Simulation summary

Formula  Space group  Case  Theory  Remark  Result  measured
C18H12O14Yb2  P-1  -  r2SCAN+rVV10  -  electron density of states mass 29 m_e; effective density of conduction states at 300 K 3.8e+21 per cm³; distance to the next conduction band of its spin 2.53 eV; hole mass 26 m_e; hole density of states mass 15 m_e; effective density of valence states at 300 K 1.4e+21 per cm³  -
BaIn4Sr3Zn4  Pm  -  PET-OMAD-S (machine-learned potential)  -  bulk modulus 37 GPa  -
Bi3SbTe6  R-3m  at 300 K  r2SCAN+rVV10  -  lattice thermal conductivity 1.2 W/(m K); isotopically pure lattice thermal conductivity 1.2 W/(m K); lattice thermal conductivity in 100 nm grains 0.89 W/(m K); lattice thermal diffusivity 1.1 mm²/s; isochoric heat capacity 1.18 MJ/(m³ K); heat capacity weighted anharmonic linewidth percent of frequency 2.6  Bi1.5Sb0.5Te3 (alloy, R-3m): thermal conductivity = 0.79 W/(m K) (single crystal, in the basal plane, 298 K, lattice part, p-type)
K4CeAc3O8  R-3m  -  r2SCAN+U  -  mean Bader charge (K) 0.81 e; mean Bader charge (Ce) 2.04 e; mean Bader charge (Ac) 2.16 e; mean Bader charge (O) -1.47 e  -
M-type gadolinium tantalate  C2/c  -  r2SCAN  -  largest atomic moment 6.87 μB; magnetisation 0.00 T; lead of parallel spins over the best other order -1 meV per magnetic atom  saturation moment per atom = 1.147 μB (powder, saturating magnetisation at 2 K and 9 T)
AlAs0.625Sb0.375/GaAs0.5Sb0.5 on InP(001)  -  -  HSE06 + spin-orbit coupling  -  electron barrier from the first layer into the second -0.285 eV; hole barrier from the first layer into the second -0.497 eV; calculated first layer's gap 1.523 eV; calculated second layer's gap 0.741 eV  -
Ga3IrZr3  Cmcm  -  r2SCAN  -  permittivity at 633 nm (ε1) -2.2; permittivity at 633 nm (ε2) 18  -
Cl2CuSe6  P-1  -  HSE06  -  sizes of the largest moments within atomic spheres (Cu) 0.52 μB  -
Ge2IrLa  Cmcm  -  r2SCAN  -  volume 20.9 Å³/atom  -
chalcopyrite silver indium telluride  -  -  r2SCAN+rVV10 shifted to the HSE06 gap  -  calculated onset above band gap 0.10 eV; onset of direct absorption at 10 per μm 2.07 eV; direct absorption at 589 nm 11 per μm; efficiency of an ideal solar cell 0.5 μm thick by direct absorption 28.6 %  -
PdPt4Zn  P-1  -  r2SCAN  -  volume 14.9 Å³/atom  -
O interstitial at the B-type NiSi2(111)/Si(111) interface  -  1.95×10¹⁴ per cm²  HSE06  an idealized interface; the same calculation in r2SCAN failed its lab check  electron barrier 0.84 eV; hole barrier 0.31 eV  -
Br4CeLa(100) surface  P2/m  Br termination above La  r2SCAN+rVV10  -  work function 4.12 eV  -
GaMnNi3  C2/c  -  r2SCAN  -  quadrupole coupling size (Ga) 1.17 MHz; highest NQR line (Ga) 0.601 MHz  -
Ag3SnZn  P2_1/m  -  r2SCAN  -  elastic constant (C11) 102 GPa; elastic constant (C12) 68.5 GPa; elastic constant (C13) 66.3 GPa; elastic constant (C22) 106 GPa; elastic constant (C23) 74.3 GPa; elastic constant (C33) 118 GPa  -
lutetium tantalate(112) surface  I4_1/a  O termination above 2 O, O and Lu2Ta2  r2SCAN  -  filled surface states above valence top 0.41 eV; empty surface states below conduction bottom 0.13 eV; tensile surface stress averaged over directions 4.4 N/m  -
LaN2P  C2/c  -  r2SCAN  -  hole mass (at 14° from a) 0.99 m_e; hole mass (along b) 1.7 m_e; hole mass (at 14° from the normal to the ab plane) 5.3 m_e  -
kotulskite (palladium monotelluride)  P6_3/mmc  -  SevenNet-0 (machine-learned potential)  without LO-TO splitting  highest zone-center phonon frequency 101 cm-1  -
GeO6Pt2  C2/m  -  r2SCAN+rVV10  -  rms displacement along one axis at 0 K (Pt) 0.025 Å; rms displacement along one axis at 0 K (Ge) 0.035 Å; rms displacement along one axis at 0 K (O) 0.049 Å  -
BaCuH4K  P2_1/m  -  r2SCAN  -  field gradient Vzz (K) -2.14 ×10²¹ V/m²; field gradient's asymmetry (K) 0.18; quadrupole coupling size (K) 3.12 MHz; highest NQR line (K) 1.57 MHz; field gradient Vzz (Ba) -5.41 ×10²¹ V/m²; field gradient's asymmetry (Ba) 0.65  -
Se4Te  Cc  -  r2SCAN+rVV10  elastically unstable  elastic constant (C46) -4.1 GPa  -
AlAu2Hf2InPd2  P-4m2  -  r2SCAN  -  resistivity times mean free path along worst axis 14.8 ×10⁻¹⁶ Ω m²  -
HfTe3O8  Ia-3  -  r2SCAN  has imaginary modes  most imaginary phonon frequency -69 cm-1; highest phonon frequency 882 cm-1  -
WN (0001) (P-6m2)/Sb2Te3 (0001) (R-3m)  -  -  r2SCAN+rVV10  -  shortest distance across 2.70 Å; interface dipole 0.927 eV  -